Calculated properties

Task: estimate the optB88-vdW result for zinc-blende strontium oxide.
Answer: volume 21.9 Å³/atom
When SrO (Fm-3m) is measured, the volume is 17.01 Å³/atom (diffraction).

Q: What does PBEsol give for Zn2SSe in #156?
A: The volume is 20.7 Å³/atom.

Task: estimate the r2SCAN result for Sc6As2TeS3 in #12.
Answer: volume 19.9 Å³/atom

Task: estimate the rVV10 result for face-centered cubic argon ((111) biaxial strain, ε = +1.6%).
Answer: volume 34.9 Å³/atom

Task: estimate the r2SCAN result for Li2SnS3 in #15.
Answer: volume 18.2 Å³/atom
In the lab, Li2SnS3 (C2/c) shows a volume of 18.06 Å³/atom (296 K, diffraction).

Q: What does r²SCAN+U give for Pu3O8 in #36?
A: The volume is 15.3 Å³/atom.

Q: What does r2SCAN give for SrHfRh in #129?
A: The volume is 27.5 Å³/atom.

Task: estimate the PET-MAD-S 1.6 (machine-learned potential) result for rubidium calcium chloride in #127.
Answer: volume 30.3 Å³/atom